Calculations on LuOCl (lutetium oxide chloride) (P4/nmm) with r²SCAN+D4 yield a density of 7.87 g/cm³ and an energy above competing phases of 60 meV/atom. With r²SCAN+rVV10, we obtain for AgPbI3 (R-3) a density of 6.01 g/cm³, an energy above competing phases of 23 meV/atom and a cohesive energy of 2.65 eV/atom. Calculations on a sheet of Sc2Te3 (scandium sesquitelluride) (R-3m) (3 ML) with MACE-MPA-0+D3(BJ) (machine-learned potential) yield a cleavage energy of 0.41 J/m². Calculations on KZnCO3F (P-6) with r²SCAN yield a static dielectric constant of 6.5. With the Bethe-Salpeter equation (on r²SCAN's bands), we obtain for Ba2CsAsH2 (P-3m1) a binding energy of the lowest singlet exciton by the Bethe-Salpeter equation of 0.352 eV, a height of the first bright exciton above the lowest singlet of 0.000 meV, a total oscillator strength of the first bright exciton of 0.41 per nm³ and a height of the lowest singlet exciton above the lowest triplet of 100.5 meV. Calculations on AlB2-type magnesium diboride (P6/mmm) (uniaxially strained by -0.5% along [11-20]) with PBEsol yield an electron-phonon coupling constant λ of 0.592 and an electrons' mean free path at 300 K of 19.60 nm. Measurements on unstrained MgB2 (P6/mmm) find an electron–phonon coupling constant of 0.9 (by McMillan's formula, from measured Tc and average phonon energy, mu* = 0.1 assumed). With r²SCAN, we obtain for hexagonal close-packed yttrium a volume of 33.5 Å³ per atom. When it is measured, the volume is 33.01 Å³/atom (diffraction). Calculations on YAlN2 (P3m1) (-2% biaxial strain in the (0001) plane) with PBEsol yield a volume of 13.8 Å³ per atom. With r²SCAN, we obtain for HfO2: monoclinic HfO2 with 2 Ti and 2 H added, and 2 Hf removed, structure 15a64a an energy from the start of -1.28 eV. Calculations on Al4P3As (P-4m2) with PET-MAD-S 1.6 (machine-learned potential) yield a lowest optical phonon at the zone centre (negative if imaginary) of 100.8 cm⁻¹, a mean lattice thermal conductivity at 300 K of 58.31 W/(m K), a lattice thermal conductivity across the c axis at 300 K of 66.91 W/(m K), a lattice thermal conductivity along the c axis at 300 K of 41.10 W/(m K) and a mean lattice thermal conductivity at 300 K with a single isotope of each element of 58.31 W/(m K). Calculations on H-phase AlTi2C (wavelength: 800, thickness: 10) with PBEsol, from the optical spectrum yield a plasma energy of the free electrons of 3.82 eV. With r²SCAN, we obtain for CaSn(BO3)2 (R-3) a density of 4.17 g/cm³, an energy above competing phases of -16 meV/atom and a cohesive energy of 6.11 eV/atom. Measurements on it find a density of 4.2 g/cm³ (nordenskiöldine, dolomite type, natural mineral). Calculations on TiCs2OF4 (P4/nmm) with r²SCAN+rVV10 yield a volume of 21.1 Å³ per atom. Calculations on CsSnCl3 (cesium trichlorostannate) (P2_1/c) with PBE yield a computed least direct gap of 2.98 eV. Experimentally, CsSnCl3 (P21/c) has an optical gap of 3.33 eV (at room temperature, by UV-visible absorption spectroscopy, on a powder). Calculations on ZrO2: monoclinic ZrO2 with 2 N and 3 H added, in charge state +1, structure 80b3bc with r²SCAN yield an energy from the start of 0.05 eV. With r²SCAN, we obtain for the thallium radium oxide Tl2Ra2O5 (Pbam) a magnetic moment of 0.00 μB per atom. With r²SCAN, we obtain for the magnesium vanadium oxide MgVO3 (R3c) a density of 4.19 g/cm³, a cohesive energy of 5.74 eV/atom and a states at Fermi level of 0.239 per eV per atom. Calculations on the tantalum vanadium molybdenum phosphide TaVMoP3 (P3m1) with PBEsol yield a resistivity times mean free path, ρλ (in the basal plane) of 15.30 10⁻¹⁶ Ω m², a resistivity times mean free path, ρλ (along c) of 22.97 10⁻¹⁶ Ω m², a Poisson's ratio (Hill average) of 0.237, a longitudinal speed of sound in a polycrystal of 6.917 km/s, a transverse speed of sound in a polycrystal of 4.061 km/s and an elastic Debye temperature of 553.6 K. With PBEsol, we obtain for CaMg3B4 (P-6m2) (wavelength: 633, thickness: 10) a least plasma energy over polarisations of 1.43 eV, a ratio of the second-greatest to the greatest of the three principal plasma energies of 1, a width of the clear window above the lowest plasmon of 0.00 eV, a reflectance at 633 nm of 66 %, a plasmonic quality −ε1/ε2 at 633 nm of 0.00 and a lightness L* of 82. With r²SCAN+U, we obtain for BeCoSiO4 (I-4) a formation energy of -2.55 eV per atom. With HSE (25% exact exchange in Si, 33% in Ge) defect energies with mass action, we obtain for a crystal of silicon grown at 1200 °C with gallium impurities at a density of 10^19.6 cm⁻³ a log10 of the holes per cm³ of 19.60 and a supersaturation of -0.250 eV. Calculations on the calcium titanium oxide Ca2TiO4 (Pbam) (spin-unpolarized) with r²SCAN yield a volume of 12.1 Å³ per atom. Calculations on intermetallic Sm2CoGa3 (Pmm2) with PBEsol with Hubbard-I f levels yield a computed gap in the Hubbard-I limit, where it is zero or a 4f level sets it of 0.0 eV. Calculations on LiSbS2 (Fd-3m) with r²SCAN+rVV10 yield a magnetic moment of 0.00 μB per atom. With PBEsol, we obtain for the hafnium zirconium carbide HfZrC (R3m) a density of 9.545 g/cm³, a mean distance to the nearest neighbour of 2.260 Å, a lattice constant a of 3.277 Å, a lattice constant c of 15.81 Å and a mean distance from the Zr site to its 3 nearest neighbours of 2.288 Å. Calculations on WV2CN2 (P3m1) with PET-MAD-S 1.6 (machine-learned potential) yield a formation energy of -0.89 eV per atom. Calculations on the zinc manganese fluoride ZnMnF4 (P-4m2) with r²SCAN+U yield a largest atomic moment of 4.19 μB, a magnetisation of 0.00 T and a lead of parallel spins over the best other order of -11.4 meV per magnetic atom. Calculations on the potassium zinc scandium telluride KZnScTe3 (Cmcm) with r²SCAN yield an electronic permittivity of 7.16, a lowest optical vibration of 37 cm⁻¹, a highest vibration at Γ, with the longitudinal shift of 245 cm⁻¹, a largest principal Born charge of Sc of 4.96 e and a largest principal refractive index of 2.88. Calculations on B3PAsSb (Imm2) with PET-OMAD-S (machine-learned potential) yield a lowest optical phonon at the zone centre (negative if imaginary) of 130.2 cm⁻¹, a mean lattice thermal conductivity at 300 K of 153.6 W/(m K) and a mean lattice thermal conductivity at 300 K with a single isotope of each element of 174.6 W/(m K). Calculations on GeTe2O6 (P2_1/c) with HSE06 yield a volume of 15.5 Å³ per atom. In experiments on it, the volume is 14.81 Å³/atom (293 K, diffraction). With HSE06, we obtain for the potassium lithium telluride KLiTe (P4/nmm) a computed least direct gap of 3.37 eV. Calculations on Sr3Sc2O5I2 (I213) with r²SCAN+rVV10 yield a computed band gap of 3.70 eV.